How well do first-principles methods describe β-YF3?

Formation energy. Experiment gives -1718 kJ/mol, or -4.451 eV/atom (formation enthalpy, orthorhombic). Calculations give -4.116 eV/atom with DFT (PBE), -4.438 eV/atom with DFT-LDA, -4.325 eV/atom with HSE06 hybrid DFT, -4.34 eV/atom with PBE0, -4.325 eV/atom with rVV10, -4.161 eV/atom with DFT (PBEsol), -4.514 eV/atom with SCAN, -4.582 eV/atom with LAK, -4.517 eV/atom with r²SCAN+D3, -4.083 eV/atom with MACE-MPA-0 (a learned potential that was trained on PBE), at its own relaxed structure and not DFT's, -4.608 eV/atom with r²SCAN0, -4.41 eV/atom with RPA, on the r²SCAN structure, -4.486 eV/atom with r2SCAN meta-GGA and -4.111 eV/atom with revTPSS.

Highest zone-center phonon (calculated without LO-TO splitting). Measurements give 514 cm⁻¹ (295 K, polarized Raman). Calculations give 510 cm⁻¹ with r2SCAN meta-GGA.

Volume. Measurements give 11.96 Å³/atom (diffraction) and 11.95 Å³/atom (diffraction). Calculations give 11.83 Å³/atom with r²SCAN+rVV10, 11.87 Å³/atom with r²SCAN+D3, 12.08 Å³/atom with rev-vdW-DF2, 11.94 Å³/atom with PET-OMATPES (a learned potential that was trained on r²SCAN), at its own relaxed structure and not DFT's, 12.94 Å³/atom with DFT (PBE), 11.97 Å³/atom with r2SCAN meta-GGA, 11.33 Å³/atom with DFT-LDA, 11.8 Å³/atom with DFT (PBEsol), 11.65 Å³/atom with HSEsol, 12.05 Å³/atom with optB86b-vdW, 12.25 Å³/atom with PBE0, 11.99 Å³/atom with vdW-DF3-opt2, 12.19 Å³/atom with LAK and 12.37 Å³/atom with HSE06 hybrid DFT.

Heat capacity at 300 K. Experiment gives 86.9 J/(mol K) (heat capacity, 298 K). Calculations give 87.6 J/(K mol YF3) with r2SCAN meta-GGA.

Electronic dielectric constant. Experiment gives 2.453 (along c, 295 K, polarized infrared reflectance), 2.397 (along b, 295 K, polarized infrared reflectance) and 2.289 (along a, 295 K, polarized infrared reflectance). Calculations give 2.45 with r²SCAN shifted to the HSE06 gap, 2.47 with HSE06 hybrid DFT, 2.57 with r2SCAN meta-GGA and 2.47 with HSE06, on the structure from r²SCAN.

Density. Experiment gives 5.069 g/cm³. Calculations give 5.06 g/cm³ with r2SCAN meta-GGA, 4.9 g/cm³ with HSE06 hybrid DFT, 5.13 g/cm³ with HSE06+D3, 5.13 g/cm³ with r²SCAN0 and 5.12 g/cm³ with r²SCAN+rVV10.

Static dielectric constant. In the lab it is 9.723 (along b, 295 K, polarized infrared reflectance), 8.573 (along a, 295 K, polarized infrared reflectance) and 15.8 (along c, 295 K, polarized infrared reflectance). Calculations give 10.7 with r2SCAN meta-GGA.

Cohesive energy. Experiment gives 6.14 eV per atom (heats of formation). Calculations give 6.3 eV/atom with diffusion Monte Carlo, on the r²SCAN structure, 6.18 eV/atom with r2SCAN meta-GGA, 6.29 eV/atom with r²SCAN+rVV10 and 6.02 eV/atom with RPA, on the r²SCAN structure.